When phosphorus at the oxygen position (P_O) (site 2 of 3) in Ti2LaKO6 [Imm2] (1 out of 24) is calculated with r²SCAN, the calculated widest gap near the Fermi level is 1.100 eV and the calculated gap between filled and empty levels is 1.100 eV.

We ran HSE06 on neutral antisite zinc on the cadmium sublattice (Zn_Cd) (site 1 of 3) in Zn2Cd3S4Te [Imm2] (30-site supercell) and found that its calculated widest gap near the Fermi level is 1.341 eV and its calculated gap between filled and empty levels is 1.341 eV.

We ran HSE06 on hydrogen at the oxygen position (H_O) (5-fold site) in γ-Ta2Ba4O9 [P63/m] (1 out of 18) and found that its calculated widest gap near the Fermi level is 3.539 eV, its calculated gap between filled and empty levels is 1.071 eV, its net spin moment of the cell is 1 μB and its largest spin moment on one atom is 0.148 μB.

We ran HSE06 on Mn3NaO6 [C2/m] (remark: doubtful: the result may have an error that comes from the set-up or the analysis) and found that its calculated widest gap near the Fermi level is 1.318 eV.

We ran HSE06 on S substituting for Cr in K2Cr2O7 [C2/c] (1 in 8) and found that its calculated widest gap near the Fermi level is 4.147 eV and its calculated gap between filled and empty levels is 4.147 eV.

When Hg substituting for Cd (site 4 of 4) in MgCd4S3Se2 [Cm] (1 in 16) is calculated with GW (G0W0 from r²SCAN), the calculated widest gap near the Fermi level is 1.958 eV and the calculated gap between filled and empty levels is 1.958 eV.

When a neutral magnesium-site vacancy (V_Mg) in BiMg2Na3O6 [C2/m] (36-site supercell) is calculated with DD-r²SCANH, the calculated widest gap near the Fermi level is 2.663 eV, the calculated gap between filled and empty levels is 1.974 eV, the net spin moment of the cell is 2 μB and the largest spin moment on one atom is 0.827 μB.

When chlorine at the sulfur position (Cl_S) (site 2 of 10) in InZn3CuS5 [P1] (Cl doping level: 5%) is calculated with r²SCAN+D3(BJ)-ATM, the calculated widest gap near the Fermi level is 0.527 eV and the calculated gap between filled and empty levels is 0.250 eV.

We ran HISS on ilmenite-type magnesium titanate and found that its calculated widest gap near the Fermi level is 6.228 eV and its calculated gap between filled and empty levels is 6.228 eV. In experiments on it, the band gap is 3.7 eV (geikielite).

We ran HSE06 on magnesium at the aluminum position (Mg_Al) in AlGa2AsSb2 [Cm] (1 out of 6) and found that its calculated widest gap near the Fermi level is 0.841 eV and its calculated gap between filled and empty levels is 0.000 eV.

We ran HSE06 on neutral hydrogen in an interstitial position (H_i) in Ta2MgN4 [Cmcm] (42-site supercell) and found that its calculated widest gap near the Fermi level is 0.853 eV and its calculated gap between filled and empty levels is 0.000 eV.

We ran HSE06 on neutral copper in an interstitial position (Cu_i) in AgKCsSb [Ama2] (32-site supercell) and found that its calculated widest gap near the Fermi level is 1.525 eV and its calculated gap between filled and empty levels is 0.000 eV.

We ran GGA-PBEsol on tellurium at the beryllium position (Te_Be) in orthorhombic beryllium silicon nitride [Pna21] (1 out of 8) (remark: doubtful) and found that its calculated widest gap near the Fermi level is 1.368 eV.

When strontium hafnate [Cmcm] is calculated with DD-RSH-CAM, the calculated widest gap near the Fermi level is 6.841 eV and the calculated gap between filled and empty levels is 6.841 eV. Measurements on SrHfO3 (cubic perovskite, Pm-3m) find a band gap of 6.1 eV.

We ran rSCAN on ordered Hf0.25Ti0.75O2 [Immm] and found that its calculated widest gap near the Fermi level is 2.361 eV and its calculated gap between filled and empty levels is 2.361 eV.

When potassium at the lithium position (K_Li) (6-fold site) in CrLi2Cl4 [C2/c] (1 out of 8) is calculated with HSE06 (remark: not the ground state; doubtful), the calculated widest gap near the Fermi level is 3.352 eV.

When wolframite-type NiMoO4 [P2/c] is calculated with SCAN+rVV10 (remark: not the ground state), the calculated widest gap near the Fermi level is 1.401 eV and the calculated gap between filled and empty levels is 1.401 eV. Experimentally, it has a band gap of 1.7 eV (polycrystal, 295 K, optical reflectance edge).

When MgZn2O3 [Cc] is calculated with DD-r²SCANH, the calculated widest gap near the Fermi level is 4.477 eV and the calculated gap between filled and empty levels is 4.477 eV. Experimentally, MgZn2O3 (alloy, P63mc) has a band gap of 3.99 eV (film, optical transmission).

When a neutral rubidium-site vacancy (V_Rb) in ReRb2FCl5 [I4mm] (36-site supercell) is calculated with DD-r²SCANH, the calculated widest gap near the Fermi level is 3.061 eV, the calculated gap between filled and empty levels is 0.000 eV, the net spin moment of the cell is 11 μB and the largest spin moment on one atom is 1.684 μB.

When Cl substituting for S (site 2 of 7) in W3MoS7Te [P3m1] (1 in 28) is calculated with r²SCAN+D3(BJ), the calculated widest gap near the Fermi level is 0.296 eV and the calculated gap between filled and empty levels is 0.000 eV.

We ran GGA-PBEsol on hafnium at the scandium position (Hf_Sc) in ScRa2SbO6 [Fm-3m] (1 out of 4) and found that its calculated widest gap near the Fermi level is 2.731 eV and its calculated gap between filled and empty levels is 0.000 eV.

We ran HSE06 on boron at the silicon position (B_Si) in ordered Ge0.875Si0.125 [P21/m] (1 out of 4) and found that its calculated widest gap near the Fermi level is 0.506 eV and its calculated gap between filled and empty levels is 0.000 eV.

We ran TM on Pb substituting for In (site 2 of 3) in In3Al3P5As [P1] (1 in 6) and found that its calculated widest gap near the Fermi level is 0.403 eV and its calculated gap between filled and empty levels is 0.000 eV.

When Sn substituting for C (site 2 of 2) in 4H-SiC [P63mc] (1 in 36) is calculated with GFN1-xTB (tight binding), the calculated widest gap near the Fermi level is 1.619 eV and the calculated gap between filled and empty levels is 1.619 eV. Experiment gives undoped SiC (4H, P63mc) a band gap of 3.3 eV.

We ran HSE06 on tantalum at the iridium position (Ta_Ir) in arsenopyrite-type iridium pernitride (1 out of 12) and found that its calculated widest gap near the Fermi level is 0.979 eV and its calculated gap between filled and empty levels is 0.979 eV.

When beryllium at the boron position (Be_B) (site 2 of 4) in B3P2As [Pmm2] (1 out of 12) is calculated with GGA-PBEsol, the calculated widest gap near the Fermi level is 0.760 eV and the calculated gap between filled and empty levels is 0.000 eV.

We ran HISS on S substituting for Br (site 1 of 4) in MoBr3 [Pmmn] (1 in 24) and found that its calculated widest gap near the Fermi level is 2.260 eV, its calculated gap between filled and empty levels is 2.260 eV, its net spin moment of the cell is 1 μB and its largest spin moment on one atom is 2.274 μB.

We ran HSE06 on Au substituting for Ni in NiO [Fm-3m] (3.7% Au) (remark: not the ground state; doubtful) and found that its calculated widest gap near the Fermi level is 1.781 eV. Measurements on undoped NiO (NaCl type, Fm-3m) find a band gap of 4.0 eV (approximate experimental value).

We ran HSE06 on tin at the phosphorus position (Sn_P) in CaSr2P2O8 [R-3m] (1 out of 8) and found that its calculated widest gap near the Fermi level is 5.670 eV, its calculated gap between filled and empty levels is 0.631 eV, its net spin moment of the cell is 1 μB and its largest spin moment on one atom is 0.621 μB.

We ran r²SCAN on potassium at the cesium position (K_Cs) (10-fold site) in Cs3GeF7 [P4/mbm] (K doping level: 8.33%) and found that its calculated widest gap near the Fermi level is 5.616 eV and its calculated gap between filled and empty levels is 5.616 eV.

We ran WC on a neutral bromine-site vacancy (V_Br) (site 2 of 3) in MnTlLi2Br6 [P-1] (30-site supercell) and found that its calculated widest gap near the Fermi level is 1.138 eV and its calculated gap between filled and empty levels is 0.000 eV.

We ran r²SCAN on a neutral tin-site vacancy (V_Sn) (site 2 of 2) in SnHfO4 [Pmmm] (24-site supercell) (remark: doubtful: the moment doesn't fit the electron count, so bands are partly filled on this k-mesh) and found that its calculated widest gap near the Fermi level is 2.743 eV and its calculated gap between filled and empty levels is 0.000 eV.